We ran r²SCAN on tetragonal VZn2In [P4/mmm] and found that its real permittivity ε′ at 633 nm is 9.8 and its imaginary relative permittivity (2nk) at 633 nm is 22.
We ran HISS+SOC on tetragonal ZnAl6SiN8 [P-42m] and found that its computed minimum vertical band gap is 4.682 eV.
We ran HSE06+SOC on holes in triclinic LiMoS2 [P-1] and found that its S at carrier concentration 1e+18 cm⁻³ and T = 600 K is 782 μV/K, its S at carrier concentration 1e+19 cm⁻³ and T = 600 K is 584 μV/K, its S at carrier concentration 1e+20 cm⁻³ and T = 600 K is 386 μV/K and its S at carrier concentration 1e+21 cm⁻³ and T = 600 K is 188 μV/K.
We ran r²SCAN+rVV10 shifted to the HSE06 gap on hexagonal C9H15F3O3 [P6_3] and found that its refractive index in the long-wavelength limit is 1.52, its clamped-ion dielectric permittivity ε(∞) is 2.31, its real refractive index (589 nm) is 1.53, its birefringence Δn at long wavelengths is 0.001, its Δn(589 nm) is 0.001 and its Abbe number is 81.
We ran r²SCAN+rVV10 on the orthorhombic Y5PtBi2 (100) surface [Pnma] (Y termination above Y and 2 Bi) and found that its direction-averaged surface stress (tensile positive) is 0.2 N/m.
When tetragonal La6YAl [P4/mmm] is calculated with r²SCAN, the mean net atomic charge of La from Bader analysis is 0.25 e, the mean net atomic charge of Y from Bader analysis is 0.05 e and the mean net atomic charge of Al from Bader analysis is -1.53 e.
When tetragonal Ba2AgO4 [I4/mmm] is calculated with PBEsol, the lowest ω_opt(Γ) (< 0 if imaginary) is 87.64 cm^-1, the ρab (phonon-limited, 300 K) is 16.89 μΩ cm, the electron-phonon mass enhancement parameter λ is 0.230 and the mean free path le of conduction electrons at 300 K is 12.87 nm.
We ran r²SCAN on amorphous Si–Al–O (26.7 at.% Si, 8 at.% Al and 65.3 at.% O) (remark: a learned potential made the glass) and found that its low-frequency dielectric constant is 4.547.
When monoclinic Sc(HPO4)(H2PO4)·H2O [P2_1/c] is calculated with r²SCAN, the volume is 10.4 Å3/atom. In experiments on it, the volume is 10.12 Å³/atom (173 K, diffraction).
We ran r²SCAN+rVV10 on triclinic NiMo3Te4 [P-1] and found that its G-modulus is 31 GPa and its Young's modulus is 79 GPa.
We ran r²SCAN on Am4NiCu3 [Pm] and found that its magnetic moment is 3.60 Bohr magnetons per atom.
We ran r²SCAN on cubic Laves phase ZrCo2 (under biaxial strain of +1.5% in the (001) plane, other dimensions fixed) and found that its mean density of states in a window of roughly ±0.2 eV centred on EF is 1.268 states/eV per atom, its strain-induced change in total energy is 8.396 meV atom⁻¹ and its mean biaxial stress (tension positive) is 6.356 GPa.
We ran r²SCAN+rVV10 on Sc2Se3 (001) (Fddd) deposited on Sr2GeSe4 (100) (Ama2) and found that its ideal work of separation is 0.62 J m-2, its closest atomic contact across the interface is 2.79 Å and its interface dipole Δ is 1.53 eV.
We ran r²SCAN+rVV10 on monoclinic W2SeS2Te [Cm] (uniaxial strain ∥ [001]: -1%) and found that its lowest ω_opt(Γ) (< 0 if imaginary) is 20.05 cm^-1.
When an In-for-Sn substitution next to a Nb-for-Sn substitution in rutile SnO2 [P4_2/mnm] is calculated with r²SCAN, the Eb (In_Sn^- + Nb_Sn^+ -> (In_Sn-Nb_Sn)^0, positive means attraction) is 0.69 eV.
We ran r²SCAN+rVV10 on orthorhombic K4SnTe2Se2 [Pnma] (300 K) and found that its force from third-order IFCs as % of that from second-order IFCs at classical thermal displacements is 24, its percentage contribution of four-phonon processes to the scattering of heat-carrying phonons is 10 and its Wigner coherence term as a percentage of total κL is 33.
We ran DD-RSH-CAM on a vacancy on the N sublattice in β-Si3N4 (crystallographic site 2c: x/a = 1/3, y/b = 2/3, z/c = 0.25) (remark: further charges may be stable) and found that its (+/0) charge transition level above the VBM is 3.59 eV, its (+/0) charge transition level below the CBM is 3.33 eV, its (0/−) charge transition level above the VBM is 4.00 eV, its (0/−) charge transition level below the CBM is 2.92 eV, its (−/2−) charge transition level above the VBM is 6.02 eV and its (−/2−) charge transition level below the CBM is 0.90 eV.
When rhombohedral BaPbF6 [R-3m] is calculated with r²SCAN, the main component Vzz of the EFG tensor at Ba is 7.48 ×10²¹ V/m², the EFG asymmetry (Ba) is 0.00, the Ba quadrupolar coupling constant CQ (absolute value) is 42.7 MHz, the highest Ba NQR frequency is 21.3 MHz, the main component Vzz of the EFG tensor at Pb is -13.7 ×10²¹ V/m² and the EFG asymmetry (Pb) is 0.00.
We ran r²SCAN+rVV10 on AlAs (100) (F-43m) deposited on BiSe2 (100) (C2/m) and found that its ideal work of separation is 1.57 J m-2 and its closest atomic contact across the interface is 2.42 Å.
When Tl2PdCr2S6 [C2/m] is calculated with r²SCAN, the magnetic moment is 0.00 Bohr magnetons per atom.
We ran HSE06 on Cs3(BF4)F2 [Cmc21] and found that its computed VBM–CBM gap is 6.75 eV.
When tetragonal Ta2NbRu [P4/mmm] is calculated with r²SCAN, the ΔHf is -0.30 eV atom⁻¹.
When a neutral vanadium-on-Ru antisite in tetragonal VRuIr6 [P4/mmm] (vs. pure elements, 32 atoms/cell) is calculated with PET-MAD-S 1.6 (machine-learned potential), the ΔEf is -2.05 eV.
We ran r²SCAN on rhombohedral DyZnPO [R-3m] and found that its mean Dy Bader volume is 14.5 Å3, its mean Zn Bader volume is 12.9 Å3, its mean P Bader volume is 23.8 Å3 and its mean O Bader volume is 14.1 Å3.
When Sn substituting for Si in Y4SiPTe2 [P2/m] (1 in 4) is calculated with BEEF-vdW (remark: doubtful: it includes the strain energy of another functional's geometry), the substitutional energy is 0.62 eV.
When AlSb is calculated with revPBE, the ΔHf is -0.19 eV atom⁻¹. Measurements on it find a formation enthalpy of -50.2 kJ/mol, or -0.26 eV/atom (zincblende, 300 K).
When monoclinic GaTe [C2/m] is calculated with PBEsol, the unit-cell parameter a is 17.359 Å, the cell parameter along the b axis is 4.080 Å, the unit cell dimension c is 10.443 Å and the unit cell parameter beta is 104.29 °. When it is measured, a = 17.404, b = 4.077, c = 10.456 Å (on the paper's own axes).
We ran HSE06 on monoclinic Ga5AlAs2Sb4 [Pm] and found that its computed maximum gap around the Fermi energy is 0.632 eV and its computed HOMO-LUMO energy gap ΔEHL is 0.632 eV.
We ran r²SCAN on tetragonal Sr2NbO4 [I4/mmm] and found that its G-modulus is 68.2 GPa, its Young's modulus is 176 GPa, its Poisson's ratio σ is 0.29, its crystal density is 5.40 g cm⁻³, its hydrostatic bulk modulus is 141 GPa and its universal anisotropy index (5G_V/GR + KV/KR − 6) is 0.43.
When Y4PtPTe2 [P2/m] is calculated with r²SCAN+rVV10, the CIELAB lightness is 59, the CIELAB a* is -3, the color parameter b* is -10 and the C* is 10.
When orthorhombic RhPt3Al2 [Pmc2_1] is calculated with r²SCAN, the K0 is 226 GPa.
When a vacancy on the Mo sublattice in rhombohedral La6MoO12 [R-3] (optimal growth conditions for forming the defect) is calculated with r²SCAN with HSE06 band edges, the formation energy at the VBM for charge state +4 is 2.92 eV, the formation energy at the VBM for charge state +3 is 3.43 eV, the formation energy at the VBM for charge state +2 is 4.41 eV, the formation energy at the VBM for charge state +1 is 5.56 eV, the formation energy at the VBM for charge state 0 is 7.04 eV and the formation energy at the VBM for charge state -1 is 8.85 eV.